r²SCAN predicts that orthorhombic InS (No. 58) (+3.38% shear, axes [010] and [100]) has a median energy of optical transitions of 4.633 eV, an energy relative to the unstrained structure of 2.713 meV atom⁻¹ and a shearing stress of 1.022 GPa. As measured, CO2 (Pa-3) has a volume of 14.82 Å³/atom (150 K, diffraction). MACE-MPA-0+D3(BJ) (machine-learned potential) gives CO2-III (No. 64) a volume of 16.8 Å³/atom. r2SCAN+rVV10 predicts that orthorhombic SrCaMgSbAs (No. 36) has an average vibrational frequency of the strontium atoms of 104 cm⁻¹, an average vibrational frequency of the calcium atoms of 168 cm⁻¹, an average vibrational frequency of the magnesium atoms of 233 cm⁻¹, an average vibrational frequency of the antimony atoms of 107 cm⁻¹ and an average vibrational frequency of the arsenic atoms of 135 cm⁻¹. r2SCAN+rVV10 gives BaAgBi (P-6m2) an enthalpy of formation of -0.75 eV per atom. r2SCAN+SOC predicts that cubic HfFeRhGa (No. 216) has a m_orb(Hf) for M ∥ [1 −1 1] of -0.005 μB and a m_orb(Hf) for M ∥ [110] of -0.002 μB. r²SCAN gives TiTa2Nb (F-43m) an interband contribution to ε_2 at 3 eV of 17 and an interband contribution to ε_2 at 5 eV of 20. r²SCAN predicts that rhombohedral Ga2NP (No. 160) ((0001)-plane biaxial strain: -1.5%) has a lattice parameter along the a axis of 3.471 Å, a c-axis length of 35.02 Å, a crystal density of 5.028 g/cm3, an average nearest-neighbour interatomic distance of 2.073 Å, a min. P–1NN distance of 2.235 Å and a maximum distance from P to its first-shell neighbors of 2.346 Å. r²SCAN predicts that tetragonal LaOCl (P4/nmm) has a calculated direct-gap volume deformation potential a_V of 2.00 eV and a bulk modulus under hydrostatic loading of 75.1 GPa. r²SCAN gives tetragonal ordered Zr0.5Ti0.5Mn (No. 123) a Ti quadrupolar coupling magnitude of 11.2 MHz, a highest NQR transition frequency for Ti of 2.41 MHz, a Mn-site V_zz of -0.11 ×10²¹ V/m², a (V_xx − V_yy)/V_zz at the Mn site of 0.00, a Mn quadrupolar coupling magnitude of 0.884 MHz and a highest NQR transition frequency for Mn of 0.265 MHz. r2SCAN+U predicts that orthorhombic Mn2FeO5 (No. 63) has a plasma frequency ω_p of 2.19 eV, an rms Fermi velocity ⟨v_F²⟩^(1/2) of 4.01 ×10⁵ m/s, a resistivity–mean free path product (ρλ) of 42.8 ×10⁻¹⁶ Ω m², a lowest free-carrier plasma energy of 0.45 eV, a largest principal value of ω_p of 3.70 eV and a figure of merit ρλ along the optimal transport axis of 15.1 ×10⁻¹⁶ Ω m². r²SCAN predicts that Rh2VSn (I4/mmm) has a vibrational Helmholtz energy A_vib at 50 K of 30 meV atom⁻¹, a vibrational Helmholtz energy A_vib at 100 K of 26 meV atom⁻¹, a vibrational Helmholtz energy A_vib at 200 K of 7 meV atom⁻¹, a vibrational Helmholtz energy A_vib at 298 K of -23 meV atom⁻¹, a vibrational Helmholtz energy A_vib at 600 K of -157 meV atom⁻¹ and a vibrational Helmholtz energy A_vib at 1000 K of -395 meV atom⁻¹. r²SCAN predicts that tetragonal Y2Pd3ZnSn4 (No. 115) has a real part of the dielectric function at 633 nm of 0.31 and an imaginary dielectric function ε_2(633 nm) of 19. r2SCAN+rVV10 predicts that monoclinic (NH4)2CdNi(SCN)6 (No. 14) has a 4d orbital population per Cd atom (occupied states) of 10, a mean energy of the filled cadmium 4d states measured from the valence band edge of -7.70 eV, a 3d orbital population per Ni atom (occupied states) of 8.2, a mean energy of the filled nickel 3d states measured from the valence band edge of -1.78 eV, a 2p orbital population per C atom (occupied states) of 2.2 and a mean energy of the filled carbon 2p states measured from the valence band edge of -4.16 eV. r²SCAN predicts that tetragonal FeIr4(101) (No. 87) (terminated by Ir over Ir, Ir and Ir) has a vacuum work function of 5.23 eV. r²SCAN gives rhombohedral CaAg4Zn2Al (No. 166) a nearest-neighbour Ag–Al distance of 2.56 Å, a nearest-neighbour Ag–Zn distance of 2.64 Å and a nearest-neighbour Ca–Ag distance of 3.11 Å. r2SCAN+rVV10 predicts that Cs2Cu2TiTe4 (C222) has an aa component of the lattice thermal conductivity tensor at 300 K (BTE with r2SCAN force constants) of 1.56 W/m·K, a b-axis κ_l at T = 300 K obtained by solving the BTE with the r²SCAN functional of 1.07 W/m·K, a r2SCAN BTE lattice thermal conductivity along c at 300 K of 1.44 W/m·K, a cutoff MFP giving half of the total lattice thermal conductivity at 300 K by the BTE with the r2SCAN meta-GGA of 20.4 nm, a direction-averaged phonon thermal conductivity of the isotopically pure crystal at 300 K from the Boltzmann transport equation with r2SCAN of 1.37 W/m·K and a r2SCAN BTE 4ph share of heat-carrying phonon scattering at T = 300 K of 12.9 %. r²SCAN gives triclinic Ge3PO4F3 (No. 1) a frequency of the lowest Γ-point optical mode (negative values denote imaginary frequencies) of 55.60 cm⁻¹, a mean electronic dielectric constant ε_∞ of 2.920 and a long-wavelength index of refraction (isotropic average) of 1.709. HSE06 with spin-orbit coupling gives LuTa3O9 (P21/m) a Rashba character of the spin texture around the conduction band minimum in HSE06 of 0.00 %, a valley splitting energy at the top of the valence band with the HSE06 hybrid functional of 0.000 meV and a HSE06+SOC band gap indirectness (E_dir − E_g) of 0.14 eV. r2SCAN+SOC gives monoclinic Pd8AgAu (No. 10) a volume of 15.4 Å³/atom. r²SCAN gives orthorhombic YPtAl (No. 62) a calculated E_g (with SOC) of 0.00 eV. r²SCAN predicts that W3B2 (P4/mbm) has an average QTAIM charge of W of 0.67 e and an average QTAIM charge of B of -1.00 e. r²SCAN gives orthorhombic Sc4PtC2 (No. 63) (remark: metallic, and in good metals electrons carry most of the heat) a B/G of 2.28, a speed of sound (longitudinal) of 5.84 km/s, a transverse speed of sound of 3.07 km/s, an average speed of sound of 3.44 km/s, a T_D of 405 K and a minimum lattice thermal conductivity κ_min of 1.0 W/m·K. r2SCAN+rVV10 gives monoclinic Rb2ReI2Cl4 (No. 12) a calculated electronic band gap of 1.91 eV. r²SCAN predicts that Cu2PdSi (I-4m2) has a real part of the dielectric function at 633 nm of -5.0 and an imaginary dielectric function ε_2(633 nm) of 10.